Compound & Symmetry & System & Method & Remark & Result & experimental value \\
\hline
Hf5BN4 & I4/m & at 6 GPa & PBEsol & - & electronic DOS in a window of about ±0.2 eV centered on the Fermi energy 0.248 states/eV per atom & - \\
ZrNBr (zirconium nitride bromide) & Pmmn & - & r2SCAN+rVV10 & - & single-layer strain on separation from the parent crystal 0.0 %; bulk layer spacing d 8.70 angstrom; d_min (interlayer, atom to atom) 3.88 angstrom & - \\
Ta3Si & I-4 & - & PBEsol & - & electronic DOS in a window of about ±0.4 eV centered on the Fermi energy 0.666 states/eV per atom; G_VRH 89.48 GPa; Young's modulus E in the Hill approximation 236.3 GPa; elastic modulus C11 314.4 GPa; elastic modulus C12 201.6 GPa; elastic modulus C13 141.1 GPa & - \\
CdAlBS4 & I-4 & - & r2SCAN+rVV10 & - & mass density 3.46 g/cc; decomposition energy (negative if stable) 31 meV per atom; cohesive energy of the solid 4.21 eV/atom & - \\
Ba2YNpO6 & C2/m & - & r2SCAN+U & - & absolute value of the spin moment μS at the Np site (SOC included) 1.72 μ_B & - \\
HfSnPtTe6 & Cm & - & LDA & doubtful: the gap is so narrow that the bands may be crossed or inverted & theoretical E_gap 0.09 eV & - \\
CsAgCaBr4 & P2_1/m & - & r2SCAN+rVV10 & - & theoretical E_gap 3.62 eV & - \\
Na6O(PO4)I & F-43m & - & r²SCAN & - & density-of-states mass of conduction electrons 0.42 m_0; Nc at room temperature 6.8e+18 cm^-3; splitting between the lowest and second-lowest conduction bands 2.51 eV; valence band DOS mass 45 m_0; NV (300 K) 7.5e+21 cm^-3; energy separation between the two highest valence bands 0.00 eV & - \\
Ti2BiSb & Pbcm & - & r²SCAN & - & atomic volume 23.0 Å3/atom & - \\
Ca2VN3 & C2/c & - & r²SCAN & - & atomic volume 14.0 Å3/atom & volume = 14.09 Å³/atom (293 K, diffraction) \\
C20H28CoNa2O26 & P-1 & - & r2SCAN+U+rVV10 & - & net magnetic moment μ 0.04 μ_B/atom & - \\
Ni(SCN)2 & C2/m & at 300 K & r2SCAN+rVV10 & - & phonon frequency below which 50% of the heat is carried for a grain size of 100 nm 79 cm^-1 & - \\
C14H9BrO3S & P21 & - & r2SCAN+rVV10 shifted to the HSE06 gap & - & theoretical absorption threshold measured from the band-gap energy 0.00 eV; absorption threshold for vertical transitions at α = 10 μm⁻¹ 2.76 eV; direct-transition absorption coefficient α(589 nm) 0.00 per μm & - \\
V5Mo4Mn & P4/mmm & - & r²SCAN & - & principal component of the electric field gradient at the manganese site -2.64 ×10²¹ V/m²; asymmetry parameter η of the Mn EFG tensor 0.00; absolute value of the nuclear quadrupole coupling constant of manganese 21.1 MHz; maximum manganese nuclear quadrupole resonance (NQR) frequency 6.33 MHz & - \\
Li3MgZrNb3W4O24 & Pmm2 & - & r²SCAN & - & enthalpy of formation -2.67 eV/atom & - \\
AgFe(SeO4)2 & C2/m & - & r2SCAN+U & - & theoretical E_gap 1.33 eV & - \\
defect chalcopyrite zinc gallium telluride & - & Si-for-Ga substitution, site 2b at 0 0 0.5 & DD-RSH-CAM & - & charge-state transition level (0/+1) referenced to the VBM 1.60 eV; charge-state transition level (0/+1) under the CBM 0.36 eV; charge-state transition level (-1/0) referenced to the VBM 1.73 eV; charge-state transition level (-1/0) under the CBM 0.24 eV & - \\
Mg3Pd4Al2 & P-3m1 & on the lattice of Mg3Pd4Hg2 & HSE12s+SOC & doubtful & electronic DOS in a window of about ±0.2 eV centered on the Fermi energy 0.304 states/eV per atom & - \\
ZrTiN & Pmmn & - & r²SCAN & - & one-dimensional rms displacement of Zr atoms at 298 K 0.070 angstrom; one-dimensional rms displacement of Ti atoms at 298 K 0.060 angstrom; one-dimensional rms displacement of N atoms at 298 K 0.065 angstrom & - \\
marinite Li2Fe(SO4)2 & - & at 300 K & r2SCAN+U & - & cubic anharmonic force as a percentage of the harmonic force at classical thermal displacements 14; percentage share of four-phonon interactions in the scattering of heat-conducting phonons 21; 100 × κC/(κP + κC) 18 & - \\
Pt4BeZn3 & P4/mmm & - & r²SCAN & - & shear modulus G 79 GPa; Young's modulus (Y) 210 GPa & - \\
NaCuIn2Te4 & I-4 & - & r2SCAN+rVV10 & - & absolute value of the nuclear quadrupole coupling constant of copper 6.59 MHz; maximum copper nuclear quadrupole resonance (NQR) frequency 3.30 MHz; principal component of the electric field gradient at the tellurium site -38.4 ×10²¹ V/m²; asymmetry parameter η of the Te EFG tensor 0.49 & - \\
Ca2La4CoNi3 & Cm & +2% biaxial strain in the (001) plane, other dimensions held & HSE12s & - & theoretical E_gap 0.00 eV & - \\
Y6SbTe3S2 & C2/m & - & r2SCAN+rVV10 & - & atomic volume 26.3 Å3/atom & - \\